Task: estimate the DFT-r2SCAN result for Nb3Bi [Pm-3n, No. 223].
Answer: imaginary dielectric function ε2 (interband only) at 3 eV 23 and imaginary dielectric function ε2 (interband only) at 5 eV 9.3

Q: What does r2SCAN with HSE06 band edges give for lanthanum incorporated on the yttrium sublattice (LaY) in Y2S3 (yttrium sulfide) [Pnma, No. 62] (4c position, (x, y, z) = (0.19, 0.25, 0.5), growth chemical potentials minimizing the defect's E_form) (remark: further charges may be stable)?
A: The formation energy in the 0 charge state with the Fermi level at the valence band maximum is 0.39 eV.

Q: What does r2SCAN shifted to the HSE06 gap give for Li4CrTi3S8 [Cm, No. 8]?
A: The index of refraction at 589 nm for light polarized perpendicular to the ab-plane is 2.79, the refractive index at 589 nm for light polarized along b is 4.29 and the RI at 589 nm (along a) is 4.61.

Task: estimate the DFT-r2SCAN result for TaNiAu2 [P4mm, No. 99].
Answer: wavelength at the reflectance minimum 460 nm and reflectance R(λ_dip) 43 %

Measurements on BiTaW2O10 (P-62m) find a density of 8300 kg/m³.
Q: What does DFT-r2SCAN give for BiTaW2O10 [Amm2, No. 38]?
A: The energy above the ground-state hull is 101 meV/atom, the cohesive energy Ec is 6.16 eV per atom, the volumetric mass density is 8.06 g/cm³ and the formation energy with SOC is -2.220 eV per atom.

Task: estimate the r2SCAN+rVV10 with HSE06 band edges result for a vertical MoSTe/WSSe heterostructure of monolayers.
Answer: conduction band lineup (MoSTe measured from WSSe) 0.0302 eV

Q: What does r2SCAN+rVV10 give for C7H12ClNO3S [P-1, No. 2]?
A: The mean atoms-in-molecules (AIM) basin volume for C is 9.2 Å^3, the mean atoms-in-molecules (AIM) basin volume for H is 4.6 Å^3, the mean atoms-in-molecules (AIM) basin volume for O is 17.3 Å^3, the mean atoms-in-molecules (AIM) basin volume for N is 13.3 Å^3, the mean atoms-in-molecules (AIM) basin volume for S is 24.9 Å^3 and the mean atoms-in-molecules (AIM) basin volume for Cl is 33.3 Å^3.

Q: What does DFT-HSE06 give for BiCuSF2 [Cmcm, No. 63]?
A: The computed lowest direct bandgap is 3.06 eV, the computed band gap in the presence of spin-orbit coupling is 2.45 eV and the computed minimum direct band gap with spin-orbit coupling is 2.66 eV.

Q: What does r2SCAN+rVV10 with HSE06 band edges give for iron incorporated on the magnesium sublattice (FeMg) in ordered Mg0.125Cd0.875Te [F-43m, No. 216]?
A: The 300 K emission peak width (FWHM) for capture of a CBM electron by the +1 charge state is 0.20 eV.

Q: What does r2SCAN+rVV10 give for Rb3Tl3SrBr8 [R-3m, No. 166]?
A: The Rb 4p electron count per atom (filled states) is 6.0, the centre of gravity of the occupied Rb 4p states with respect to the top of the valence band is -9.46 eV, the Tl 6s electron count per atom (filled states) is 2.0, the centre of gravity of the occupied Tl 6s states with respect to the top of the valence band is -3.21 eV, the Tl 6p electron count per atom (filled states) is 0.8 and the Br 4p electron count per atom (filled states) is 5.6.

Q: What does DFT-r2SCAN give for La2Sc4As2S [Cm, No. 8]?
A: The a-axis length is 12.43 Å, the lattice parameter b is 3.869 Å, the c lattice constant is 9.069 Å, the volumetric mass density is 4.875 g/cm³, the mean nearest-neighbour (NN) spacing is 2.722 Å and the cell angle beta (conventional cell) is 92.68 deg.

Task: estimate the r2SCAN+SOC result for Ta5Pb [Cmmm].
Answer: computed band-gap energy 0.00 eV

Task: estimate the r2SCAN+rVV10 result for Cs4InSbBr12 [P4/mmm, No. 123].
Answer: conduction-band effective mass 0.56 m_e

Q: What does vdW-DF2 give for Ta3Nb2CN4 [P-6m2, No. 187]?
A: The density of electronic states g(E) within roughly 0.2 eV on either side of the Fermi level is 0.297 states/eV per atom.

Task: estimate the r2SCAN+rVV10 result for WOBr4 (tungsten oxytetrabromide) [I4, No. 79].
Answer: mean atoms-in-molecules (AIM) basin volume for W 11.4 Å^3, mean atoms-in-molecules (AIM) basin volume for O 13.2 Å^3 and mean atoms-in-molecules (AIM) basin volume for Br 33.1 Å^3

Task: estimate the DFT-r2SCAN result for Rh3Pd2Ga3 [Immm].
Answer: imaginary dielectric function ε2 (interband only) at 3 eV 11 and imaginary dielectric function ε2 (interband only) at 5 eV 5.8

Task: estimate the r2SCAN+rVV10 shifted to the HSE06 gap result for CsBaYCl6 [P-31c, No. 163].
Answer: photon energy at which the direct absorption coefficient reaches 1 μm⁻¹ 6.88 eV, computed excess of the optical onset over the energy gap 0.03 eV, photon energy at which the direct absorption coefficient reaches 10 μm⁻¹ 6.97 eV, α_dir(589 nm) 0.00 per μm and η_max of an ideal 0.5 μm thick solar cell (direct transitions only) 0.0 %

Task: estimate the r2SCAN+rVV10 result for Ag2HgSnSeS3 [Cm, No. 8] (remark: without LO-TO splitting).
Answer: highest Γ-point phonon frequency 338 cm-1

Task: estimate the r2SCAN+U result for γs-lithium iron silicate (T/K = 300).
Answer: lattice thermal conductivity along the a axis 10 W/mK, lattice thermal conductivity along the b axis 8.0 W/mK and lattice thermal conductivity along the c axis 7.4 W/mK

Q: What does DFT-r2SCAN give for HfTi5N5 [C2/m, No. 12]?
A: The volumetric mass density is 6.84 g/cm³, the signed distance to the hull of all other phases (positive above) is 36 meV/atom, the cohesive energy Ec is 6.69 eV per atom and the density of states at the Fermi energy is 0.50 per eV per atom.

Q: What does r2SCAN+rVV10 give for the (111) surface of Pb3SnTe4 [P4/mmm] (ending in PbTe over SnTe, from the bulk band edges)?
A: The conduction band minimum below the vacuum level is 3.69 eV.

Q: What does EAM (force field) give for Zr7Mo [I4/mmm, No. 139]?
A: The minimum optical phonon frequency ω_min at the Γ point (imaginary modes negative) is 32.27 cm-1.

Q: What does r2SCAN+rVV10 with HSE06 band edges give for hydrogen in an interstitial position (H_i) in BeCdSn2As4 [I-4, No. 82]?
A: The (+1/-1) level relative to the valence band maximum is 0.63 eV and the (+1/-1) level's depth below the conduction band minimum is 0.21 eV.

Q: What does DFT-r2SCAN give for SrPb [Cmcm]?
A: The imaginary dielectric function ε2 (interband only) at 0.5 eV is 6.8, the imaginary dielectric function ε2 (interband only) at 0.75 eV is 4.8, the imaginary dielectric function ε2 (interband only) at 1 eV is 5.0, the imaginary dielectric function ε2 (interband only) at 1.25 eV is 6.4, the imaginary dielectric function ε2 (interband only) at 1.5 eV is 9.0 and the imaginary dielectric function ε2 (interband only) at 2 eV is 23.

Q: What does r2SCAN+rVV10 give for trigonal cesium antimony chloride [P-3m1, No. 164]?
A: The mean onsite force constant of the cesium atoms is 18 N/m, the mean onsite force constant of the antimony atoms is 157 N/m and the mean onsite force constant of the chlorine atoms is 46 N/m.

Task: estimate the DFT-r2SCAN result for InAlMoO6 [P42nm, No. 102].
Answer: Mo 4d electron count per atom (filled states) 3.3, centre of gravity of the occupied Mo 4d states with respect to the top of the valence band -4.81 eV, O 2p electron count per atom (filled states) 4.9 and centre of gravity of the occupied O 2p states with respect to the top of the valence band -2.92 eV

Experiment gives LaTa3O9 (Pnma) a volume of 12.11 Å³/atom (diffraction).
Task: estimate the DFT-r2SCAN result for LaTa3O9 [P21/m, No. 11].
Answer: atomic volume 13.2 Å3/atom

Q: What does r2SCAN+rVV10 give for ZnMnIn4S8 [Cm, No. 8]?
A: The energy above the ground-state hull is 37 meV/atom, the cohesive energy Ec is 3.71 eV per atom and the volumetric mass density is 4.29 g/cm³.

Task: estimate the PET-OMat-S (machine-learned potential) result for CuNiPt2 [P-1, No. 2].
Answer: bulk modulus B0 199 GPa

Q: What does r2SCAN+rVV10 with HSE06 band edges give for the 4H SiC(11-20)/ferroelectric orthorhombic ZrO2(100) heterojunction?
A: The valence band lineup (SiC measured from ZrO2) is 2.93 eV and the conduction band lineup (SiC measured from ZrO2) is 0.57 eV.

Q: What does DFT-PBEsol give for RuNi2Si2 [I4/mmm, No. 139]?
A: The E_form is -0.31 eV per atom.

Q: What does DFT-r2SCAN give for La2Fe2Sn2C [C2/m, No. 12]?
A: The Sn-site Vzz is 16.8 ×10²¹ V/m², the asymmetry parameter η of the Sn EFG tensor is 0.59, the C-site Vzz is -2.65 ×10²¹ V/m² and the asymmetry parameter η of the C EFG tensor is 0.20.